{"formula": "Nb₂Pt₃", "sg": "Immm", "case": "(001) slab, terminated by Pt over Nb", "xc": "r²SCAN", "surface relaxation Δz of the outer Pt atoms (relative to the slab center, outward positive) [Å]": -0.07}
{"formula": "CsRbIn₂Br₈", "sg": "I-4", "xc": "r²SCAN+rVV10 shifted to the HSE06 gap", "n∞": 1.76, "electronic contribution to the dielectric constant": 3.08, "refractive index at 589 nm": 1.80, "long-wavelength refractive-index anisotropy": 0.010, "optical anisotropy Δn (589 nm)": 0.012, "νd": 26}
{"formula": "V₂AlC MAX phase", "sg": "P6₃/mmc", "case": "dilute-limit Ti incorporation", "xc": "r²SCAN", "remark": "it replaces V; with a chemical potential of -0.86 eV for the replaced atom", "solution energy relative to the elemental solute [eV]": -1.24}
{"formula": "FrVS₂", "sg": "C2/c", "xc": "r²SCAN+rVV10", "ΔE_hull [meV/atom]": 61, "mass density [g/cm3]": 4.61, "ΔEf with SOC [eV atom⁻¹]": -1.316}
{"formula": "CuInSeS", "sg": "Cc", "case": "(010) slab, terminated by Se over In", "xc": "r²SCAN", "surface relaxation Δz of the outer Se atoms (relative to the slab center, outward positive) [Å]": 0.01}
{"formula": "K5H3S5O14", "sg": "C2/m", "xc": "HSE", "computed direct band gap [eV]": 5.24, "computed band-gap energy (incl. SOC) [eV]": 5.21}
{"formula": "Cd₅S₂SeTe₂", "sg": "I-4m2", "xc": "r²SCAN", "frequency of the lowest Γ-point optical mode (negative values denote imaginary frequencies) [1/cm]": 28.67, "κl,avg (300 K) [W m-1 K-1]": 3.932, "κL perpendicular to c at room temperature [W m-1 K-1]": 4.497, "orientation-averaged phonon thermal conductivity at room temperature for isotopically pure material [W m-1 K-1]": 3.996}
{"formula": "PtIn₂/β-Ga₂O₃(001) metal-semiconductor junction", "xc": "r²SCAN", "interface energy E_int [J/m²]": 1.39}
{"formula": "C₄Br₆", "sg": "R-3m", "case": "under an applied pressure of 4.5 GPa", "xc": "LDA", "CBM effective mass [m_e]": 1.03}
{"formula": "Ga₄Sb₂S₉", "sg": "P2₁/m", "xc": "a fit to the RPA's screening (on r²SCAN's bands)", "range-separation parameter μ [Å⁻¹]": 1.25}
{"formula": "CaAgScSe₃", "sg": "Cmcm", "xc": "r²SCAN", "volume per atom [Å^3/atom]": 23.0}
{"formula": "ScZr₂Rh₅", "sg": "Pbam", "xc": "r²SCAN", "main component Vzz of the EFG tensor at Sc [×10²¹ V/m²]": 1.27, "Sc-site field-gradient asymmetry parameter": 0.93, "Sc quadrupolar coupling constant CQ (absolute value) [MHz]": 6.76, "frequency of the uppermost Sc NQR line [MHz]": 1.31, "main component Vzz of the EFG tensor at Zr [×10²¹ V/m²]": -1.02, "Zr-site field-gradient asymmetry parameter": 0.11}
{"formula": "Mg₂AuGe", "sg": "P4/mmm", "xc": "r²SCAN", "width of the hyperbolic frequency range [eV]": 0.00, "average imaginary part of the interband relative permittivity (800–2500 nm)": 32}
{"formula": "SrIn₂Bi", "case": "thin film exposing the (100) face, thickness ≈ 10 Å, indices referred to the ordered cell, Al substituted for the outermost In", "xc": "r²SCAN", "work function [eV]": 4.02}
{"formula": "ZrSiO4", "sg": "I41/amd", "case": "N on O's site next to N on O's site", "xc": "HSE", "remark": "the host may rearrange around N_O–N_O(+3)", "binding energy for (N_O-N_O)••• formed from N_O• + N_O•• (positive if bound) [eV]": 3.63}
{"formula": "Pb2CrF7", "sg": "P21/c", "xc": "r²SCAN+U", "volume per atom [Å^3/atom]": 14.6, "experiment": "volume = 14.65 Å³/atom (293 K, diffraction)"}
{"formula": "CaLaTe₂", "sg": "P6₃/mmc", "xc": "r²SCAN+rVV10", "total DOS at the Fermi energy calculated with SOC [per eV per atom]": 0.12}
{"formula": "cubic TiC", "case": "paired C-on-Ti and Ti-on-C antisites, charge: 0", "xc": "r²SCAN", "remark": "ends as another defect, in which an exchanged atom lies far from the site that it was given", "site-exchange energy for two neighboring atoms [eV]": 13.93}
{"formula": "CaBi2RhO6", "sg": "P21/c", "xc": "HSE", "computed direct band gap [eV]": 0.88}
{"formula": "Cu₂MgO₄", "sg": "I4₁/a", "xc": "r²SCAN", "rate of change of the band gap with pressure [meV/GPa]": 9.0, "computed band gap volume deformation potential [eV]": -1.29, "computed change in the smallest direct energy gap per unit volumetric strain [eV]": -1.92, "B [GPa]": 144}
{"formula": "CoGe4", "sg": "P3121", "xc": "r²SCAN", "Re εr at 633 nm wavelength": 18, "imaginary permittivity ε″ at 633 nm": 46}
{"formula": "Cs2Mn3Te4", "sg": "Ibam", "xc": "r²SCAN+rVV10 and HSE06", "static dielectric constant κ": 7.9}
{"formula": "Au4Al3", "sg": "I4/mmm", "xc": "EAM (force field)", "remark": "doubtful: it relaxed to a cell whose proportions differ from the given one's by over 8%", "frequency of the lowest Γ-point optical mode (negative values denote imaginary frequencies) [1/cm]": 40.52}
{"formula": "Sr₃Ag₂Br₈", "sg": "C2/m", "xc": "r²SCAN+rVV10", "CBM effective mass [m_e]": 0.48}
{"formula": "Ruddlesden-Popper Sr2TiO4", "sg": "I4/mmm", "xc": "HSE", "computed band-gap energy [eV]": 3.54, "experiment": "optical gap = 3.46 eV (from a Tauc plot for an indirect gap, at an unstated temperature, by diffuse reflectance, on a powder)"}
{"formula": "Ge₂₆Sb₁₇Se₅₇ glass (at.%)", "xc": "r²SCAN with HSE06's shift", "remark": "a learned potential made the glass", "refractive index at 1550 nm": 3.086}
{"formula": "ScMg₂Pd₃", "sg": "Cmmm", "xc": "r²SCAN", "L* (CIELAB colour)": 79, "CIE 1976 a* coordinate": 6, "CIELAB b*": 11, "CIELAB chroma": 12}
{"formula": "BaHgSiSe₄", "sg": "Ama2", "xc": "r²SCAN+rVV10", "shortest Si–Se bond length [Å]": 2.25, "shortest Hg–Se bond length [Å]": 2.55, "shortest Ba–Se bond length [Å]": 3.32}
{"formula": "antiperovskite Ti₃InN", "xc": "GGA-PBEsol", "remark": "without LO-TO splitting", "highest Γ-point phonon frequency [1/cm]": 603}
{"formula": "Y3P2S", "sg": "Immm", "xc": "r²SCAN", "450 nm reflectance [%]": 28, "550 nm reflectance [%]": 25, "633 nm reflectance [%]": 21, "650 nm reflectance [%]": 19}
{"formula": "Ta2IrAl3", "sg": "P63/mmc", "case": "at 4 GPa", "xc": "HSE", "average DOS within approximately ±0.4 eV of the Fermi level [states/eV per atom]": 0.384}
{"formula": "La₂PbO₅", "sg": "Pbam", "xc": "GGA-PBEsol", "remark": "doubtful", "static dielectric constant κ": 26.7}